First-principles data

orthorhombic ZrO2 (100) covered by tetragonal Cu2ZnGeS4 (001) by r²SCAN+rVV10 with HSE06 band edges → valence band lineup (Cu2ZnGeS4 measured from ZrO2) 3.42 eV, conduction band lineup (Cu2ZnGeS4 measured from ZrO2) -0.42 eV
alpha-Al2O3, defect pair of oxygen-site nitrogen and oxygen-site nitrogen by PBE0 (remark: N_O–N_O(+4) may not be converged; the host may rearrange around N_O–N_O(+4)) → E_b (positive = bound) for N(O)^+2 + N(O)^+2 ⇌ (N(O)-N(O))^+4 2.23 eV
spinel Co2ZnO4, calculated at 300 K by r²SCAN+U → 50% thermal conductivity accumulation frequency at 100 nm grain size 139 cm^-1, 90% thermal conductivity accumulation frequency at 100 nm grain size 335 cm^-1
Sn2Mn3 in No. 62 by r²SCAN (remark: the magnetic order is undecided) → maximum local moment m_max 3.74 Bohr magnetons, magnetisation μ_0M 1.34 T, absolute spin polarisation at the Fermi level 50 %, min(E_non-FM) − E_FM 1 meV per magnetic atom; vs lab value: ordered moment = 2.3 μB (powder, for Mn, neutron diffraction at low temperature)
La2Pd4Ge3As in P4mm by r²SCAN → interband part of Im ε(ω) at a photon energy of 3 eV 8.7, interband part of Im ε(ω) at a photon energy of 5 eV 8.6
alpha-SnS, tin-site indium by r²SCAN+rVV10 with HSE06 band edges → charge-state transition level (+1/0) referenced to the VBM 0.14 eV, charge-state transition level (+1/0) under the CBM 1.04 eV, charge-state transition level (0/−1) referenced to the VBM 0.32 eV, charge-state transition level (0/−1) under the CBM 0.86 eV
tetragonal Si3Ge (112) [diamond structure (110)] covered by rhombohedral Cr2O3 (01-12) by r²SCAN+rVV10 with HSE06 band edges → valence band lineup (Cr2O3 measured from Si3Ge) -2.65 eV, conduction band lineup (Cr2O3 measured from Si3Ge) 1.07 eV
hexagonal YAlO3 in P63/mmc, on the r2SCAN structure by G0W0 and the Bethe-Salpeter equation, for the lowest exciton, which may be dark or indirect (remark: estimated for the indirect exciton, with the direct one at 6.13 eV) → calculated optical gap 5.74 eV
In3Al2P3As2 in Imm2, +2% biaxial strain in the (001) plane by HSE06 → min. optical phonon freq. at Γ (imag. as negative) 51.89 cm^-1
Al2Ga2Mg7 in No. 2 by r²SCAN → avg. Bader charge (Mg) 1.39 e, avg. Bader charge (Ga) -2.48 e, avg. Bader charge (Al) -2.39 e
boron carbide (B13C2), boron 1s core state by HSE06 → electron binding energy with the Fermi level taken as zero 185.93 eV
RuMgLa2O6 in No. 148, calculated at 300 K by r²SCAN → lattice thermal conductivity (κ_l) along [100] 2.6 W m-1 K-1, κ_L,b 2.6 W m-1 K-1, lattice thermal conductivity along [001] 3.0 W m-1 K-1
Bi2InTi5 in No. 140 by r²SCAN → formation energy from the elements -0.23 eV atom⁻¹
MoNAs in Cmc21 by r²SCAN → average volume per atom 12.6 Å3/atom
Ni2O3 in No. 43 by HSE06 → magnetization M 0.40 Bohr magnetons per atom
LaCuSnSeS2 in Cmcm by HSE06 → calculated band gap 1.98 eV
AuCuRbCl6 in No. 1 by r²SCAN+U+rVV10 → magnitude of the Cu quadrupole coupling constant 59.6 MHz, max. NQR freq. (Cu) 30.0 MHz
Mo2La2N5 in No. 123 by r²SCAN → product of resistivity and electron mean free path along the least favourable axis 30.2 ×10⁻¹⁶ Ω m²
Sr2GeO4 in No. 139 by PBEsol+D3(BJ)-ATM → min. optical phonon freq. at Γ (imag. as negative) 131.2 cm^-1, one-third of the trace of the high-frequency dielectric tensor 4.087, n_avg (long-wavelength limit, mean over directions) 2.022, linear birefringence (e-ray index minus o-ray index) 0.002
Cr3Sb(PO4)6 in P1 by r²SCAN+U → avg. Bader charge (Cr) 2.25 e, avg. Bader charge (Sb) 3.28 e, avg. Bader charge (P) 3.91 e, avg. Bader charge (O) -1.40 e
HfAlCuS4 in No. 74, valence-band holes by r²SCAN+SOC (remark: The undoped crystal's own electrons and holes change the coefficient by 10 μV/K or more up to 10¹⁹ per cm³ at 600 K and up to 10²⁰ at 900 K, and the second set's often at heavier doping and lower temperature too. Those values, of which some even have their sign reversed, hang on the gap, and on giving electrons and holes the same relaxation time. r2SCAN usually makes a gap too narrow. HSE06 gives these bands a gap of 1.08 eV) → peak τ-scaled power factor σS²/τ at 300 K 16 ×10¹⁰ W/(m K² s), peak τ-scaled power factor σS²/τ at 600 K 36 ×10¹⁰ W/(m K² s), peak τ-scaled power factor σS²/τ at 900 K 51 ×10¹⁰ W/(m K² s)
In5CuPtBa in No. 44 by r²SCAN → DOS at E_F with SOC 0.33 per eV per atom
murchisite (Cr5S6) in No. 163 by r²SCAN+SOC → spin contribution to the magnetization 0.22 T; vs lab value: saturation moment per atom = 0.05 μB (ordered NiAs type, maximum value, in ferrimagnetic state above 158 K)
Ba2Pd3GaSn4 in P-4m2 by r²SCAN → product of resistivity and electron mean free path along the least favourable axis 43.4 ×10⁻¹⁶ Ω m²